DFT results

- delafossite LaCuO₂ in R3̄m: revPBE calculated smallest direct gap 2.58 eV
- monoclinic Cs₃VO₄ in P2₁/m: r²SCAN calculated smallest direct gap 4.18 eV
- monoclinic C₁₄H₁₂CuN₆NiO₂ in C2/c: HSE calculated smallest direct gap 3.86 eV
- orthorhombic AgNiCoO₄ in Pmn2₁: HSEsol calculated smallest direct gap 2.20 eV, calculated density 6.02 g/cm3, energy above the lowest-energy combination of other phases 92 meV per atom
- triclinic CaMoON₂ in P1: HSE calculated smallest direct gap 1.74 eV, calculated band gap including spin-orbit coupling 1.73 eV
- monoclinic Na₃Tm₂BiS₆ in C2/m: HSE (remark: 4f levels left out) calculated smallest direct gap 3.94 eV
- hexagonal LuFeO₃ in P6₃cm: HSE calculated smallest direct gap 3.05 eV [experiment: LuFeO3 (hexagonal, P63cm): band gap = 2.0 eV (film, optical transmittance)]
- tetragonal ordered Ba₀.₇₅Sr₀.₂₅O in I4/mmm: HSE calculated smallest direct gap 3.51 eV, calculated density 5.80 g/cm3, energy above the lowest-energy combination of other phases 22 meV per atom
- orthorhombic KCoUTe₃ in Cmcm: HSE calculated smallest direct gap 1.41 eV
- orthorhombic Na₃OI in Pnma: r²SCAN calculated smallest direct gap 2.06 eV
- orthorhombic InF in Aem2: r2SCAN+rVV10 calculated smallest direct gap 1.95 eV
- La6UO12 in R-3: HSE calculated smallest direct gap 3.98 eV, calculated band gap including spin-orbit coupling 3.81 eV, calculated density 6.68 g/cm3, energy above the lowest-energy combination of other phases -68 meV per atom
- monoclinic Cs₂NaTlI₄ in P2/m: r2SCAN+rVV10 calculated smallest direct gap 3.73 eV, calculated band gap including spin-orbit coupling 3.26 eV
- CdCrPuO6 in P-31c: HSE calculated smallest direct gap 1.63 eV
- orthorhombic MgSb₂O₆ in Pbcn: HSE calculated smallest direct gap 2.64 eV, calculated density 5.96 g/cm3, energy above the lowest-energy combination of other phases 108 meV per atom [experiment: MgSb2O6 (P42/mnm): band gap = 4.05 eV (powder, UV-vis diffuse reflectance); MgSb2O6 (bystromite, P42/mnm): density = 5.7 g/cm³]
- monoclinic CaIrF₆ in C2/m: HSE calculated smallest direct gap 2.19 eV